Calculated properties

r²SCAN predicts that SnSiO4 (space group I-4) (-1.2% uniaxial strain along [001]) has an average volume per atom of 17.8 Å³ per atom.

r²SCAN gives CaRu2Ge2 (space group I4/mmm) an average volume per atom of 18.1 Å³ per atom.

r²SCAN+D4 predicts that tetragonal thorium zinc hydride Th2ZnH4 (space group #140) has an average volume per atom of 13.2 Å³ per atom.

r²SCAN+rVV10 predicts that orthorhombic thallium niobium sulfide TlNbS3 (space group #62) has an average volume per atom of 22.9 Å³ per atom.

r²SCANh predicts that rhombohedral sodium iridium sulfide NaIrS2 (space group #166) has an average volume per atom of 17.7 Å³ per atom.

revPBE predicts that C15 HfZn2 (space group Fd-3m) (-0.8% biaxial strain in the (001) plane) has an average volume per atom of 16.7 Å³ per atom. When unstrained HfZn2 (Fd-3m) is measured, the volume is 16.34 Å³/atom (diffraction).

HSE06 gives tetragonal Ca2GeSiN4 (space group #82) an average volume per atom of 12.6 Å³ per atom.

PBEsol gives antifluorite Na2O an average volume per atom of 14.1 Å³ per atom. As measured, it has a volume of 14.25 Å³/atom (diffraction).